Compound; Symmetry; System; measured; Method; Remark; Result
In4Au3; No. 12; -; -; r²SCAN; -; states at the Fermi level 0.36 per eV per atom
Sn3Ru4Ti; No. 139; -; -; r²SCAN; -; "mean Bader charge (Ti) 1.48 e; mean Bader charge (Ru) -0.82 e; mean Bader charge (Sn) 0.60 e"
rambergite (manganous sulfide); -; -; a = 3.987 Å (γ, wurtzite, 298 K), density 3.248 g/cm³ (wurtzite); GGA-PBEsol; not the ground state; "lattice constant a 3.936 Å; lattice constant c 6.337 Å; density 3.398 g/cm³; mean distance to the nearest neighbour 2.397 Å; shortest distance from S to its first shell of neighbours 2.397 Å; longest distance from S to its first shell of neighbours 2.405 Å"
SnSe (010) (Cmcm) on top of YN (100); -; -; -; r2SCAN+rVV10 with HSE06 band edges; -; "valence offset (film less substrate) 0.36 eV; conduction offset (film less substrate) -0.22 eV"
WPSe5; No. 15; -; -; HSE; -; volume 25.1 Å³/atom
RuNb2Ta; No. 216; -; -; r²SCAN; -; volume 16.6 Å³/atom
PtHg4; Im-3m; (110) surface, ending in half a plane of Hg over PtHg2; -; r²SCAN; -; tensile surface stress averaged over directions 0.2 N/m
CsHgMoCl6; P312; -; -; r2SCAN+U+rVV10; -; volume 33.0 Å³/atom
YAs2P; No. 6; -; -; PET-OMat-S (machine-learned potential); -; lowest optical phonon at the zone centre (negative if imaginary) 75.78 cm⁻¹
ThOPo; P4/nmm; -; -; rVV10; -; bulk modulus 45 GPa
In3CuAs2Se2; No. 115; -; -; HSE; -; "computed least direct gap 0.47 eV; computed band gap with spin-orbit coupling 0.38 eV; computed least direct gap with spin-orbit coupling 0.38 eV"
Na2MnSiO4 (sodium manganese orthosilicate); No. 7; -; -; r2SCAN+U; -; "hole mass (at 16° from the normal to the bc plane) 14 m_e; hole mass (along b) 26 m_e; hole mass (at 16° from c) 32 m_e"
antifluorite dirubidium selenide; No. 225; (331) surface, Rb-terminated, with Se beneath, from the bulk band edges; -; r2SCAN+rVV10; -; surface ionization energy 3.62 eV
Zn2Ga5Al2; Ima2; -; -; r²SCAN; -; "field gradient Vzz (Al) 1.55 ×10²¹ V/m²; field gradient's asymmetry (Al) 0.63; quadrupole coupling size (Al) 5.48 MHz; highest NQR line (Al) 1.54 MHz"
BaNi2V2O8; R-3; -; ordered moment 1.55 μB (for Ni, 8 K, neutron powder diffraction); HSE; -; sizes of the largest moments within atomic spheres (Ni) 1.70 μB
InPdTi; No. 194; -; -; r²SCAN; -; volume 17.4 Å³/atom